Calculated properties

r²SCAN+rVV10 run on KTaTe2 (P63/mmc) finished: shear modulus = 34 GPa, Young's modulus = 83 GPa
DFT-r2SCAN run on Ba2Ti2Fe2As4O (I4/mmm) finished: volume = 21 Å³ per atom; vs measured: volume 20.16 Å³/atom (298 K, diffraction)
r²SCAN+rVV10 run on BaAg5 (11-21) covered by Na (110) finished: work of separation = 0.933 J/m², shortest distance across = 2.93 Å, contact potential = -0.384 eV
DFT-r2SCAN run on Zr3Co2 (C2/m) finished: shear modulus = 39 GPa
HSE06 + spin-orbit coupling run on KNbS2 (P63/mmc), mobile electrons finished: highest power factor over relaxation time (600 K) = 69 ×10¹⁰ W/(m K² s), highest power factor over relaxation time (900 K) = 94 ×10¹⁰ W/(m K² s)
DFT-r2SCAN run on TaRu5Ga4 (P4/mmm) finished: permittivity at 633 nm (ε1) = 11, permittivity at 633 nm (ε2) = 16
DFT-r2SCAN run on RbLiZnF6 (P312), on the lattice of RbLiHgF6 (remark: doubtful: a missing or small moment may come from starting with too little spin, or none) finished: lowest optical phonon at the zone centre (negative if imaginary) = 55.13 cm⁻¹
DFT-r2SCAN run on Na2MgPuS4 (P2/m) finished: energy above hull = 20 meV/atom, cohesive energy = 4.04 eV/atom, density = 4.27 g/cm³, formation energy with spin-orbit coupling = -1.678 eV/atom